DFT results

Compound & Space group & Case & Theory & Remark & Result & observed \\
\hline
MgCdZnSe3 & P6_3mc & - & DFT-r2SCAN & - & mean electron mass 0.14 electron masses & - \\
Rb2HgP & R-3m & (01-12) surface & r2SCAN+rVV10 & - & surface energy 0.3 J/m² & - \\
PdAsSe & Pbcn & - & HSE06+D3 & - & net moment 0.0 μB per atom & - \\
cubic Pt (100) grown on hexagonal Ti (10-11), lattice match 3 & - & - & r2SCAN+rVV10 & - & work of separation 6.84 J/m²; shortest distance across 2.46 Å; contact potential 1.78 eV & - \\
Y6PdSb2 & P-62m & - & r2SCAN+rVV10 & - & bulk modulus 67 GPa & - \\
CoSi & Pnma & +0.5% uniaxial strain along [010] & GFN1-xTB (tight binding) & doubtful: it relaxed to a cell whose proportions differ from the given one's by over 8%; without LO-TO splitting & top optical phonon 408 cm⁻¹ & unstrained CoSi (P213): highest zone-centre phonon 420 cm⁻¹ (single crystal, infrared reflectivity) \\
AgSc(CO3)2 & C2/c & - & DFT-r2SCAN & - & elastic constant (C11) 175 GPa; elastic constant (C12) 102 GPa; elastic constant (C13) 62.7 GPa; elastic constant (C22) 85.9 GPa; elastic constant (C23) 42.4 GPa; elastic constant (C33) 185 GPa & - \\
Ba2Rh2GeSi & P4mm & - & r2SCAN+rVV10 & - & mean Bader basin volume (Ba) 39.4 Å³; mean Bader basin volume (Rh) 19.7 Å³; mean Bader basin volume (Ge) 25.9 Å³; mean Bader basin volume (Si) 23.2 Å³ & - \\
ZnSiAsP & Cc & V(Zn), in the growth that favours it most & r2SCAN with HSE06 band edges & further charges may be stable & formation energy with Fermi level in mid gap 1.50 eV & - \\
RbThTe2Cl & P2_1/m & - & r2SCAN+rVV10 & - & electrons per atom (filled shells, Rb 4p) 6.0; band centre from the valence band top (filled shells, Rb 4p) -10.43 eV; electrons per atom (filled shells, Th 6d) 2.3; electrons per atom (filled shells, Th 5f) 0.6; band centre from the valence band top (filled shells, Th 5f) -0.97 eV; electrons per atom (filled shells, Te 5s) 1.7 & - \\
FePd3 & P6_3/mmc & - & DFT-r2SCAN & - & magnetisation 0.87 T; spin polarisation at Fermi level -41 % & FePd3 (Cu3Au type, Pm-3m): saturation moment per atom 1 μB (approximate value) \\
K2Ti2O5 & C2/m & S substituting for O (next to 1 Ti), 1 in 20 & r2SCAN+D3(BJ) & doubtful: it includes the strain energy of another functional's geometry & substitution energy 2.4 eV & - \\